When SrMoO3 (Imma) is measured, the Sommerfeld coefficient is 7.9 mJ/(mol K²) (roughly, from the heat capacity, on single crystals). When SrMoO3 (perovskite, Pm-3m) is measured, the density is 6.12 g/cm³ (from unit-cell volume). r2SCAN+U gives SrMoO3 [P4/mmm] an energy above the convex hull of 30 meV atom⁻¹, a density of states at the Fermi level of 0.14 per eV per atom, a γ_bare of 1.65 mJ/(mol K²) and a crystallographic density Dx of 5.97 g/cm³.

r2SCAN+rVV10 predicts that Y4GeTe2Se [P2/m] has an energy above the convex hull of 0.0 meV atom⁻¹, an energy of cohesion of 5.31 eV per atom, a density of states at the Fermi level of 0.35 per eV per atom, a γ_bare of 6.56 mJ/(mol K²), a crystallographic density Dx of 5.91 g/cm³ and a SOC-corrected formation energy of -1.663 eV per atom.

r2SCAN meta-GGA predicts that ScPtSn [P-62c] has an energy above the convex hull of 28 meV atom⁻¹, an energy of cohesion of 5.40 eV per atom, a density of states at the Fermi level of 0.43 per eV per atom, a γ_bare of 3.06 mJ/(mol K²), a crystallographic density Dx of 10.21 g/cm³ and a SOC-corrected formation energy of -1.068 eV per atom.

r2SCAN meta-GGA predicts that tetragonal Ca₂Mg₅P₃N₂ [I4/mmm, tetragonal] has an energy above the convex hull of 98 meV atom⁻¹, an energy of cohesion of 3.70 eV per atom, a density of states at the Fermi level of 0.34 per eV per atom, a γ_bare of 9.7 mJ/(mol K²) and a crystallographic density Dx of 2.67 g/cm³.

r2SCAN meta-GGA predicts that tetragonal BaRhIrSi₂ [I4̄m2, tetragonal] has an energy above the convex hull of 32 meV atom⁻¹, an energy of cohesion of 5.71 eV per atom, a density of states at the Fermi level of 0.21 per eV per atom, a γ_bare of 2.50 mJ/(mol K²), a crystallographic density Dx of 7.88 g/cm³ and a SOC-corrected formation energy of -0.915 eV per atom.

r2SCAN meta-GGA gives monoclinic Sc₄PdGa [Cm, monoclinic] an energy above the convex hull of 77 meV atom⁻¹, an energy of cohesion of 4.37 eV per atom, a density of states at the Fermi level of 0.70 per eV per atom, a γ_bare of 9.96 mJ/(mol K²) and a crystallographic density Dx of 4.65 g/cm³.

r2SCAN meta-GGA gives cubic Pr₆Mg₂₃C [Fm3̄m, cubic] an energy above the convex hull of 0.0 meV atom⁻¹, a density of states at the Fermi level of 0.65 per eV per atom, a γ_bare of 45.9 mJ/(mol K²) and a crystallographic density Dx of 3.13 g/cm³.

r2SCAN meta-GGA predicts that YPt4Ga6 [P-6m2] has an energy above the convex hull of 14 meV atom⁻¹, an energy of cohesion of 4.80 eV per atom, a density of states at the Fermi level of 0.35 per eV per atom, a γ_bare of 9.1 mJ/(mol K²), a crystallographic density Dx of 11.52 g/cm³ and a SOC-corrected formation energy of -0.792 eV per atom.

r2SCAN meta-GGA predicts that cubic In₃SeS₃ [I4̄3m, cubic] has an energy above the convex hull of 71 meV atom⁻¹, an energy of cohesion of 3.33 eV per atom, a density of states at the Fermi level of 0.27 per eV per atom, a γ_bare of 4.41 mJ/(mol K²) and a crystallographic density Dx of 5.30 g/cm³.

r2SCAN meta-GGA gives hexagonal La₆FeGe₂ [P6̄2m, hexagonal] an energy above the convex hull of 51 meV atom⁻¹, an energy of cohesion of 4.47 eV per atom, a density of states at the Fermi level of 0.75 per eV per atom, a γ_bare of 15.84 mJ/(mol K²) and a crystallographic density Dx of 6.62 g/cm³.

r2SCAN meta-GGA predicts that rhombohedral PrAu₃Al₇ [R3̄c, rhombohedral] (remark: 4f levels left out) has an energy above the convex hull of 19 meV atom⁻¹, a density of states at the Fermi level of 0.18 per eV per atom, a γ_bare of 4.6 mJ/(mol K²), a crystallographic density Dx of 7.59 g/cm³ and a SOC-corrected formation energy of -0.565 eV per atom.

r2SCAN meta-GGA predicts that tetragonal FePt₄Ag [P4/mmm, tetragonal] has an energy above the convex hull of 76 meV atom⁻¹, an energy of cohesion of 5.19 eV per atom, a density of states at the Fermi level of 0.59 per eV per atom, a γ_bare of 8.34 mJ/(mol K²), a crystallographic density Dx of 17.28 g/cm³ and a SOC-corrected formation energy of -0.134 eV per atom.